Calculated properties

Crystal  Space group  Method  Atomic volume [Å³ per atom]  measured
Hf2Si2V  P4/mbm, no. 127  DFT (PBEsol)  16  -
MnTe4Ti  P-3m1, no. 164  r2SCAN+rVV10  27  -
TiHg  P4/nmm  PET-MAD-S 1.6 (machine-learned potential)  19  TiHg (P4/mmm): volume 18.29 Å³/atom (diffraction)
Sb3Te  Pmm2, no. 25  r2SCAN+rVV10  30  -
AsHf2Ni  P21/m, no. 11  r2SCAN meta-GGA  17  -
Nb2Rh2SbTl  I-42d, no. 122  PET-OMAD-S (machine-learned potential)  19  -
Ca2GeSnTe4  P2/m, no. 10  DFT (PBEsol)  30  -
Ag4O4STe  P213, no. 198  r2SCAN meta-GGA  17  -
NiAg4  I4/m  WC  16  -
Cs2As2P  Fmmm  r2SCAN meta-GGA  39  -
MoAl5  P6322  HSE06 hybrid DFT  15  volume 15.43 Å³/atom (diffraction)
Ir2Zn3  R-3m, no. 166  DFT (PBEsol)  14  -